DFT results

Pd₂Al in P6₃/mmc, #194 was studied in PBEsol+DMFT, where its Sommerfeld coefficient γ equals 1.872 mJ/(mol K²).
Within r2SCAN meta-GGA, hexagonal FeGe in P6/mmm, #191 is found to have an E_hull of 58 meV atom⁻¹, an atomisation energy per atom of 4.26 eV per atom, a density of states at the Fermi energy of 0.64 per eV per atom, a Sommerfeld parameter γ from the bare DOS at EF of 3.02 mJ/(mol K²) and a calculated density of 7.27 g/cc. In the lab, FeGe (P213) shows a Sommerfeld coefficient of 10.6 mJ/(mol K²) (at low temperatures, from the heat capacity, on single crystals).
La₂InSn₂ in P4/mbm, #127 was studied in r2SCAN meta-GGA, where its E_hull equals 51 meV atom⁻¹, its atomisation energy per atom equals 4.15 eV per atom, its density of states at the Fermi energy equals 0.55 per eV per atom, its Sommerfeld parameter γ from the bare DOS at EF equals 6.50 mJ/(mol K²), its calculated density equals 6.85 g/cc and its ΔEf with SOC equals -0.797 eV per atom.
GaI₃ in P2₁/c, #14 was studied in r2SCAN+rVV10, where its constant-volume heat capacity (Cv, 50 K) equals 60.8 J/(mol K), its constant-volume heat capacity (Cv, 100 K) equals 81.6 J/(mol K), its constant-volume heat capacity (Cv, 200 K) equals 93.6 J/(mol K), its constant-volume heat capacity (Cv, 298 K) equals 96.8 J/(mol K), its constant-volume heat capacity (Cv, 600 K) equals 99.2 J/(mol K) and its constant-volume heat capacity (Cv, 1000 K) equals 99.6 J/(mol K). Experiment gives GaI3 (phase not stated) a heat capacity of 100 J/(mol K) (298 K).
Within r2SCAN meta-GGA, BaSrSi in F-43m is found to have a minimum optical phonon frequency ω_min at the Γ point (imaginary modes negative) of 99.18 cm^-1, a mean coefficient of linear thermal expansion at room temperature of 14.35 10⁻⁶/K, an average Grüneisen parameter at room temperature of 1.141, a constant-pressure heat capacity at room temperature of 73.71 J/(mol K) and a S at 298.15 K of 131.40 J/(mol K).
Sc₈Hf in I4/mmm, #139 was studied in r2SCAN meta-GGA, where its E_hull equals 87 meV atom⁻¹, its atomisation energy per atom equals 4.20 eV per atom, its density of states at the Fermi energy equals 1.30 per eV per atom, its Sommerfeld parameter γ from the bare DOS at EF equals 27.63 mJ/(mol K²), its calculated density equals 4.01 g/cc and its ΔEf with SOC equals 0.085 eV per atom.
ordered Hf₀.₇₅Zr₀.₂₅Al₂ in P3m1, #156 was studied in r2SCAN meta-GGA, where its E_hull equals 1 meV atom⁻¹, its atomisation energy per atom equals 4.99 eV per atom, its density of states at the Fermi energy equals 0.27 per eV per atom, its Sommerfeld parameter γ from the bare DOS at EF equals 1.89 mJ/(mol K²), its calculated density equals 6.78 g/cc and its ΔEf with SOC equals -0.536 eV per atom.
La₃SnGe in Fmmm, #69 was studied in r2SCAN meta-GGA, where its E_hull equals 105 meV atom⁻¹, its atomisation energy per atom equals 4.59 eV per atom, its density of states at the Fermi energy equals 0.24 per eV per atom, its Sommerfeld parameter γ from the bare DOS at EF equals 2.90 mJ/(mol K²), its calculated density equals 6.68 g/cc and its ΔEf with SOC equals -0.803 eV per atom.
AcPd2F8 in Immm was studied in r2SCAN meta-GGA, where its E_hull equals 84 meV atom⁻¹, its atomisation energy per atom equals 4.21 eV per atom, its density of states at the Fermi energy equals 0.17 per eV per atom, its Sommerfeld parameter γ from the bare DOS at EF equals 4.5 mJ/(mol K²), its calculated density equals 6.08 g/cc and its ΔEf with SOC equals -2.507 eV per atom.
epsilon-CoSi was studied in r2SCAN, quasi-harmonic to first order, at constant pressure, with the electrons' part, if any, where its r2SCAN-calculated heat capacity Cp at room temperature equals 43.2 J/(mol K). Measurements on it find a heat capacity of 44.335 J/(mol K) (298.15 K).
Within r2SCAN meta-GGA, Ni₉Sb₂As in P4/mmm, #123 is found to have an E_hull of 59 meV atom⁻¹, an atomisation energy per atom of 4.24 eV per atom, a density of states at the Fermi energy of 0.92 per eV per atom, a Sommerfeld parameter γ from the bare DOS at EF of 26.0 mJ/(mol K²), a calculated density of 9.66 g/cc and a ΔEf with SOC of -0.087 eV per atom.
Within PBEsol+DMFT, ZrNbTi2V2Ru2 in P-4m2 is found to have a Sommerfeld coefficient γ of 65.704 mJ/(mol K²).
Within PBEsol+DMFT, 2H-NbSe₂ (+1.5% [11̄00] uniaxial strain) is found to have a Sommerfeld coefficient γ of 8.736 mJ/(mol K²). Measurements on unstrained NbSe2 (P63/mmc) find a Sommerfeld coefficient of 20.49 mJ/(mol K²).
KLi₂P in Pmmn, #59 was studied in r2SCAN, harmonic, at constant volume, where its harmonic vibrational heat capacity at 298 K calculated with r2SCAN equals 86.8 J/(mol K).
amorphous Ge21S44Te35 was studied in r2SCAN+rVV10 (remark: a learned potential made the glass; the alloy has partly unmixed), where its vibrational entropy at room temperature equals 4.61 k_B per atom and its phonon zero-point energy equals 33.3 meV atom⁻¹.
Cu₂CrCl₆ in P1̄, #2 was studied in r2SCAN+U+rVV10, where its E_hull equals 23 meV atom⁻¹, its density of states at the Fermi energy equals 0.55 per eV per atom, its Sommerfeld parameter γ from the bare DOS at EF equals 11.70 mJ/(mol K²) and its calculated density equals 3.52 g/cc.
AcAm₃N₄ in Cmmm, #65 was studied in r2SCAN meta-GGA, where its E_hull equals 59 meV atom⁻¹, its atomisation energy per atom equals 4.93 eV per atom, its density of states at the Fermi energy equals 0.52 per eV per atom, its Sommerfeld parameter γ from the bare DOS at EF equals 9.92 mJ/(mol K²), its calculated density equals 12.48 g/cc and its ΔEf with SOC equals -1.316 eV per atom.
Sc3CuO in P4/mbm was studied in r2SCAN meta-GGA, where its E_hull equals 77 meV atom⁻¹, its atomisation energy per atom equals 5.16 eV per atom, its density of states at the Fermi energy equals 0.65 per eV per atom, its Sommerfeld parameter γ from the bare DOS at EF equals 7.70 mJ/(mol K²) and its calculated density equals 4.44 g/cc.
ordered Na₂Se₀.₅S₀.₅ in P4/mmm, #123 was studied in DFT (PBEsol), where its mean coefficient of linear thermal expansion at room temperature equals 25.51 10⁻⁶/K, its average Grüneisen parameter at room temperature equals 1.318, its constant-pressure heat capacity at room temperature equals 73.32 J/(mol K) and its S at 298.15 K equals 102.99 J/(mol K).
Within r2SCAN meta-GGA, MgTi₂Rh₃ in P4/mmm, #123 is found to have an E_hull of 6 meV atom⁻¹, an atomisation energy per atom of 5.39 eV per atom, a density of states at the Fermi energy of 0.59 per eV per atom, a Sommerfeld parameter γ from the bare DOS at EF of 8.40 mJ/(mol K²) and a calculated density of 8.01 g/cc.
Within PBEsol+DMFT, a (0001) film of V3Ru2Fe2 (about 12 Å thick (on the ordered crystal's own axes), with Cu for the outermost Fe) is found to have a Sommerfeld coefficient γ of 37.254 mJ/(mol K²).
Within r2SCAN meta-GGA, Ti2MnGa in P4/mmm is found to have an atomisation energy per atom of 4.20 eV per atom, a density of states at the Fermi energy of 0.79 per eV per atom, a Sommerfeld parameter γ from the bare DOS at EF of 7.40 mJ/(mol K²) and a calculated density of 5.85 g/cc.
Within a learned potential, quasi-harmonic to first order, at constant pressure, without any electrons' part, on a structure that the potential relaxed and DFT didn't, CoTeO₄ in P2₁/c, #14 is found to have a heat capacity at constant pressure at 300 K by a learned potential of 109.2 J/(mol K).
Ta5Rh in P4/mmm was studied in PBEsol+DMFT, where its Sommerfeld coefficient γ equals 11.448 mJ/(mol K²).